Computed values

Compound & Space group & Case & Theory & Calculated band gap E$_{g}$ [eV] & lab value \\
\hline
FrNa$_{2}$AsO$_{4}$ & I$\bar{4}$2m & - & DFT (r2SCAN) & 3.72 & - \\
AuAlSe$_{2}$ & P4$_{2}$/m & cell parameters taken from AgAlSe$_{2}$ & hybrid DFT (HSE06) & 3.72 & - \\
Ba$_{3}$Lu$_{2}$O$_{7}$ & I4/mmm & at 6 GPa & hybrid DFT (HSE06) & 0.00 & - \\
C$_{7}$H$_{4}$BrNO$_{3}$ & P2$_{1}$/c & - & hybrid DFT (HSE06) & 3.48 & - \\
Sr$_{3}$La$_{3}$Zn$_{2}$RuO$_{12}$ & Cm & - & hybrid DFT (HSE06) & 1.91 & - \\
CaFe$_{2}$C$_{2}$ & I4/mmm & at 4 GPa & PBEsol+DMFT & 0.00 & - \\
LaAlTiO5 & C2/c & -1.5% biaxial strain in the (001) plane & hybrid DFT (HSE06) & 5.24 & - \\
Ca$_{2}$SnTe$_{3}$ & P$\bar{3}$m1 & - & r2SCAN50 & 3.56 & - \\
MoN & Cmc2$_{1}$ & - & DFT (r2SCAN) & 0.00 & MoN (P63mc): band gap = 0 eV (a metal, no gap) \\
Al$_{2}$O$_{3}$ & Pbcn & - & hybrid DFT (HSE06) & 7.50 & Al2O3 (hR10, R-3c): band gap = 8.7 eV (ceramic, >99% purity) \\
zinc-blende GeSi & F$\bar{4}$3m & - & an optimally tuned hybrid with spin-orbit coupling & 1.03 & Si0.5Ge0.5 (alloy, amorphous): optical gap = 1.45 eV (film, hydrogenated a-Si,Ge:H, about 50 at.% Ge, glow discharge, Tauc plot) \\
FrPdTe & C2/m & - & hybrid DFT (HSE06) & 0.00 & - \\
Sr$_{3}$Ag$_{4}$Si$_{2}$ & C2/m & cell parameters taken from Sr$_{3}$Zn$_{4}$Si$_{2}$ & DFT-PBEsol & 0.00 & - \\
Ni9Se8 & Fm-3m & - & hybrid DFT (HSE06) & 0.00 & - \\
YScAg$_{2}$Ge$_{2}$ & P3m1 & - & AM05 & 0.00 & - \\
MgTi$_{5}$S$_{10}$ & P$\bar{1}$ & - & hybrid DFT (HSE06) & 0.00 & - \\
C$_{6}$H$_{12}$ & P2$_{1}$/c & at 3 GPa & r2SCAN+rVV10 & 7.29 & - \\
CuPt-ordered GaAlAs$_{2}$ & - & under biaxial strain of +1.5% in the (0001) plane & hybrid DFT (HSE06) & 1.40 & - \\
HfZrNbN$_{3}$ & P3m1 & cell parameters taken from HfTiNbN$_{3}$ & hybrid DFT (HSE06) & 0.00 & - \\
NiGe & C2/m & - & HISS & 0.00 & - \\
C$_{14}$H$_{12}$BClN$_{2}$O$_{2}$ & C2/m & - & r2SCAN+rVV10 & 2.94 & - \\
TaZr$_{2}$Te$_{6}$ & P$\bar{3}$m1 & - & HSE06+D3(BJ) & 0.00 & - \\
Bi2(SO4)3 & C2/c & - & hybrid DFT (HSE06) & 6.00 & - \\
CoPd3 & P4/mmm & +2% biaxial strain in the (001) plane & hybrid DFT (HSE06) & 0.00 & - \\